Simulation summary

We ran r2SCAN on Hg4ZnSeTe4 in I-4m2 (-1% (001) biaxial strain) and found that its total energy per atom referenced to zero strain is 0.943 meV/atom and its mean biaxial stress (tension positive) is -0.445 GPa.
When AgAu2Al2 in P4/mbm is calculated with r2SCAN, the unscreened free-electron (Drude) plasma energy is 6.64 eV, the unscreened plasma energy (minimum over polarisation directions) is 6.09 eV, the lowest plasmon energy is 13.90 eV, the plasmonic figure of merit −ε′/ε″ at 633 nm is 1.2, the α_s (opaque sample) is 23 % and the luminous transmittance of a 10 nm thick film is 19 %.
We ran optB88-vdW on V2InO6 in C2/m and found that its computed energy band gap is 0.00 eV.
We ran r2SCAN on Ag3SbS4 in I-42m and found that its Δa/a (%) per 1% ΔV/V is 0.34 and its percent c-axis strain at 1% volumetric strain is 0.31.
When La2MnVS6 in P2_1/c is calculated with r2SCAN, the magnetisation μ_0M is 0.33 T and the P(E_F) is 100 %.
When Y5Pt2As in I4/mcm is calculated with r2SCAN, the elastic stiffness C11 is 116 GPa, the elastic stiffness C12 is 52.0 GPa, the elastic stiffness C13 is 71.6 GPa, the elastic stiffness C33 is 75.7 GPa, the elastic stiffness C44 is 37.2 GPa and the elastic stiffness C66 is 32.4 GPa.
When Sr2IrGa6 in P-3m1 is calculated with r2SCAN, the enthalpy of formation is -0.48 eV/atom.
We ran r2SCAN on PbThMo10Re2Se6S10 in P-1 (temperature: 300) and found that its phonon thermal conductivity along the c axis at room temperature from r2SCAN Boltzmann transport calculations is 0.58 W m-1 K-1.
We ran r2SCAN+rVV10 on La6AsP2S3 in C2/m and found that its hyperbolic window width is 0.00 eV and its ⟨ε_2^inter⟩ (800–2500 nm) is 0.80.
We ran r2SCAN on MgRu6Si5 in Immm and found that its N_4d(E_F) of Ru in states/(eV·Ru atom) is 0.28 and its N_3p(E_F) of Si in states/(eV·Si atom) is 0.085.
When FeSi2 in Fm-3m is calculated with PBEsol+DMFT at 600 K with a fixed double counting, paramagnetic, the PM-state E_gap (DMFT) is 0.0 eV, the m*/m_DFT from DMFT is 1.34, the DMFT-calculated electronic heat capacity coefficient per f.u. is 9.3 mJ/(mol K²), the maximum DMFT instantaneous local moment √⟨m_z²⟩ is 1.61 Bohr magnetons and the largest dynamically screened local magnetic moment along a single axis in the paramagnetic phase (DMFT) is 0.31 Bohr magnetons. Experiment gives FeSi2 (beta (orthorhombic), Cmce) a band gap of 0.81 eV (single crystal, 70 K, optical transmission).
We ran r2SCAN on MgMnIn4S8 in R3m and found that its phonon contribution to the Helmholtz free energy (T = 50 K) is 36 meV/atom, its phonon contribution to the Helmholtz free energy (T = 100 K) is 33 meV/atom, its phonon contribution to the Helmholtz free energy (T = 200 K) is 16 meV/atom, its phonon contribution to the Helmholtz free energy (T = 298 K) is -11 meV/atom, its phonon contribution to the Helmholtz free energy (T = 600 K) is -137 meV/atom and its phonon contribution to the Helmholtz free energy (T = 1000 K) is -362 meV/atom.
We ran r2SCAN on Rh2TiIn in I4/mmm and found that its resistivity–mean free path product along the worst axis is 98.8 ×10⁻¹⁶ Ω m².
When an O interstitial in Sc6TeO12 in R-3 (at the defect's most favorable μ limit) is calculated with r2SCAN with HSE06 band edges, the charge-state +2 formation energy (E_F at the VB maximum) is 1.12 eV, the charge-state +1 formation energy (E_F at the VB maximum) is 1.54 eV, the charge-state 0 formation energy (E_F at the VB maximum) is 2.83 eV, the charge-state -1 formation energy (E_F at the VB maximum) is 5.80 eV and the charge-state -2 formation energy (E_F at the VB maximum) is 7.85 eV.
We ran rMS-RPBEl on PtAu2Zn in P4/mmm and found that its density of states N(E) averaged over approximately E_F ± 0.2 eV is 0.166 states/eV per atom and its average Fermi velocity is 7.535 10⁵ m/s.
When TiTa3Mn8 in P3m1 is calculated with r2SCAN, the average Bader volume per Ti atom is 10.7 Å3, the average Bader volume per Ta atom is 16.8 Å3 and the average Bader volume per Mn atom is 13.6 Å3.
We ran r2SCAN+rVV10 shifted to the HSE06 gap on BaTe3 in P-421m and found that its refractive index in the long-wavelength limit is 3.36, its optical dielectric constant is 11.3, its index of refraction n for 589 nm light is 4.55, its Δn(λ → ∞) is 0.170, its Δn(589 nm) is 0.686 and its optical absorption edge at 1 μm⁻¹ (direct transitions only) is 1.72 eV.
We ran N12 on the (100) surface of TaB2 in I41/amd (9.5 Å film) and found that its density of states N(E) averaged over approximately E_F ± 0.2 eV is 0.245 states/eV per atom.
We ran r2SCAN on Rb3Eu(BO3)2 in Pnnm and found that its number of 4p electrons per rubidium atom in filled states is 5.9, its centroid of the occupied Rb 4p PDOS (E_VBM = 0) is -9.84 eV, its number of 5d electrons per europium atom in filled states is 1.3, its centroid of the occupied Eu 5d PDOS (E_VBM = 0) is -3.39 eV, its number of 4f electrons per europium atom in filled states is 6.2 and its centroid of the occupied Eu 4f PDOS (E_VBM = 0) is -1.07 eV.
We ran r2SCAN on SrAu3Al2 in Cmcm and found that its enthalpy of formation is -0.70 eV/atom.
We ran r2SCAN+rVV10 on CaWN2 (10-11) in P6_3/mmc and found that its surface formation energy is 2.60 J m-2.
We ran r2SCAN on Na2YMoO4(PO4) in Ibca and found that its electric field gradient (EFG) V_zz at molybdenum nuclei is -5.08 ×10²¹ V/m², its electric field gradient asymmetry η at the molybdenum nucleus is 0.62, its Mo NQCC (absolute value) is 2.70 MHz, its highest NQR transition frequency for Mo is 0.761 MHz, its electric field gradient (EFG) V_zz at phosphorus nuclei is 1.37 ×10²¹ V/m² and its electric field gradient asymmetry η at the phosphorus nucleus is 0.16.
We ran r2SCAN on Ba3PdAl10O20 in C2/m and found that its volume per atom is 12.4 Å³ per atom.
We ran HSE06 on C14H20N2O2S in P2_1 and found that its computed energy band gap is 5.02 eV.
When Ca2PdN in Cmcm is calculated with r2SCAN (remark: metallic, and in good metals electrons carry most of the heat), the bulk-to-shear modulus ratio is 2.15, the speed of sound (longitudinal) is 4.78 km/s, the shear wave velocity is 2.56 km/s, the average speed of sound is 2.86 km/s, the Debye temp. is 320 K and the minimum lattice thermal conductivity is 0.78 W m-1 K-1.
We ran r2SCAN on YMoB4 in Pbam and found that its electronic dielectric permittivity ε_el (r2SCAN meta-GGA) is 30.20.
When Cs4Au6S5 in P31m is calculated with r2SCAN+rVV10 shifted to the HSE06 gap, the ordinary index n_o at 589 nm (E ⊥ c) is 2.37 and the refractive index for 589 nm light polarised parallel to the c-axis is 2.18.
We ran HSE06 with spin–orbit coupling on Bi2GeS4 in R-3m and found that its undoped electrical conductivity over relaxation time at 600 K is 0.0060 ×10¹⁸ per Ω m s and its undoped electrical conductivity over relaxation time at 900 K is 0.12 ×10¹⁸ per Ω m s.
We ran r2SCAN with spin–orbit coupling on Bi2Sb2Te3Se3 in R3m (remark: The undoped crystal's own electrons and holes change the coefficient by 10 μV/K or more up to 10¹⁹ per cm³ at 300 K, up to 10²⁰ at 600 K and up to 10²⁰ at 900 K, and the second set's often at heavier doping and lower temperature too. Those values hang on the gap, and on giving electrons and holes the same relaxation time. r2SCAN usually makes a gap too narrow. HSE06 gives these bands a gap of 0.06 eV) and found that its thermoelectric power of the undoped crystal at 600 K with density-of-states scattering is -119 uV/K and its thermoelectric power of the undoped crystal at 900 K with density-of-states scattering is -118 uV/K.
When electrons as charge carriers in langasite-type La3Ga5SnO14 is calculated with HSE06 with spin–orbit coupling, the peak relaxation-time-normalized power factor at room temperature is 2.6 ×10¹⁰ W/(m K² s), the peak relaxation-time-normalized power factor at 600 K is 7.2 ×10¹⁰ W/(m K² s) and the peak relaxation-time-normalized power factor at 900 K is 13 ×10¹⁰ W/(m K² s).
When CuAu-type NiPt is calculated with r2SCAN+rVV10, the magnetic moment is 0.64 μB per atom. When NiPt (disordered, Fm-3m) is measured, the saturation moment per atom is 0.25 μB (disordered, vibrating sample magnetometer).
When Sr4HfZr3O12 in P-1 (300 K) is calculated with r2SCAN, the 100 × F_cubic/F_harmonic at classical thermal displacements is 14, the four-phonon percentage of the total scattering rate of heat-carrying phonons is 10 and the percentage contribution of tunneling to thermal conductivity is 16.